Simulation summary

crystal, space group, case, method, V/N [Å³ per atom], measured
monoclinic RbHf6(CN2)2F21, "C2/m, no. 12", -, r²SCANh, 15.8, -
CaLaON, P4/mmm, -, r²SCAN, 16.6, -
monoclinic KAgO2, "C2/c, no. 15", biaxially strained by +1% in the (001) plane, AM05, 20.4, -
Cs2HfCl4Br2, I4/mmm, -, TM, 31.5, -
cubic Nb6RhGa, "Pm-3, no. 200", -, r²SCAN, 17.1, -
cubic PtSbP, "P2_13, no. 198", -, r²SCAN, 19.1, -
D023 MgAg3, "I4/mmm, no. 139", -, EAM (force field), 18.2, MgAg3 (Pm-3m): volume 17.34 Å³/atom (diffraction)
C6H4Ag2N2O5, P21/c, -, r²SCAN+rVV10, 10.1, "volume 10.87 Å³/atom (293 K, diffraction)"
Mg2Cu2BiSb, P-4m2, -, GGA-PBEsol, 20.3, -
orthorhombic AlGaSSe2, "Imm2, no. 44", -, GGA-PBEsol, 27.1, -
rhombohedral Ca3In2(SeO3)6, "R-3c, no. 167", -, r²SCAN, 15.1, -
rhombohedral CdHg4S4Se, "R3m, no. 160", -, PET-OMAD-S (machine-learned potential), 25.9, -
orthorhombic Rb2Na2MgZn3As4, "Fmm2, no. 42", -, vdW-DF2, 27.7, -
tetragonal MgZnO2, "P-4m2, no. 115", +1% [001] uniaxial strain, PET-MAD-S 1.6 (machine-learned potential), 11.8, -
tetragonal Sc2OsAu, "P4/mmm, no. 123", -, HSEsol, 17.4, -
cubic CoIrZnAl, "F-43m, no. 216", -, r²SCAN, 12.8, -